{"compound": "Al2Co3Si3O12", "space_group": "#230", "method": "rev-vdW-DF2", "formation energy [eV per atom]": -2.29}
{"compound": "Y4GaPTe2", "space_group": "P2/m", "method": "r2SCAN+rVV10", "formation energy [eV per atom]": -1.48}
{"compound": "PtPu", "space_group": "#221", "method": "r²SCAN", "formation energy [eV per atom]": -0.87}
{"compound": "PInO3", "space_group": "#36", "method": "r2SCAN+D3(BJ)-ATM", "formation energy [eV per atom]": -1.96}
{"compound": "MgTe2O5", "space_group": "#60", "method": "B3LYP", "formation energy [eV per atom]": -1.54}
{"compound": "Ga5PAs2Sb2", "space_group": "R3m", "method": "WC", "remark": "doubtful: it includes the strain energy of another functional's geometry", "formation energy [eV per atom]": -0.21}
{"compound": "Ba2MgAl7", "space_group": "P-4m2", "method": "r²SCAN", "formation energy [eV per atom]": -0.26}
{"compound": "VNbCuO6", "space_group": "#1", "method": "r²SCAN", "remark": "doubtful: it includes the strain energy of another functional's geometry", "formation energy [eV per atom]": -2.26}
{"compound": "Fe3Mg2Si3N8", "space_group": "#5", "method": "r²SCAN", "formation energy [eV per atom]": -0.83}
{"compound": "Al2Pd5Mn", "space_group": "#139", "method": "r²SCAN", "formation energy [eV per atom]": -0.72}
{"compound": "UBa2K3S6", "space_group": "#12", "method": "r2SCAN+rVV10", "formation energy [eV per atom]": -1.92}
{"compound": "CaMg2MoN4", "space_group": "Pmn21", "method": "r²SCAN", "formation energy [eV per atom]": -1.07}
{"compound": "GaZr3O", "space_group": "#63", "method": "r²SCAN", "formation energy [eV per atom]": -1.50}
{"compound": "AlGa2P2As", "space_group": "#25", "method": "r²SCAN", "formation energy [eV per atom]": -0.56}
{"compound": "BaAu2", "space_group": "P6/mmm", "method": "r²SCAN", "formation energy [eV per atom]": -0.82}
{"compound": "NaSn", "space_group": "I41/acd", "method": "r²SCAN", "formation energy [eV per atom]": -0.26, "expt.": "formation enthalpy = -12 kcal/mol (298 K)"}
{"compound": "VPbO3", "space_group": "#99", "method": "r2SCAN+U", "formation energy [eV per atom]": -2.06}
{"compound": "SnMnZnCuSe4", "space_group": "#82", "method": "r2SCAN+rVV10", "formation energy [eV per atom]": -0.53}
{"compound": "LaNi4Si2", "space_group": "I4/mcm", "method": "r²SCAN", "formation energy [eV per atom]": -0.57}
{"compound": "scheelite-type WPbO4", "space_group": "#88", "method": "r2SCANh", "formation energy [eV per atom]": -2.05, "expt.": "formation enthalpy = -1121 kJ/mol, or -1.936 eV/atom (tetragonal)"}
{"compound": "Cu2CaO3", "space_group": "#65", "method": "r²SCAN", "formation energy [eV per atom]": -1.56}
{"compound": "Y2RuIn", "space_group": "P4/mmm", "method": "r²SCAN", "formation energy [eV per atom]": -0.52}
{"compound": "BiAg2Cs4Sb", "space_group": "#38", "method": "r2SCAN+rVV10", "formation energy [eV per atom]": -0.47}
{"compound": "Sc2Co", "space_group": "#140", "method": "GGA-PBEsol", "formation energy [eV per atom]": -0.26, "expt.": "formation enthalpy = -80.2 kJ/mol (by direct synthesis calorimetry)"}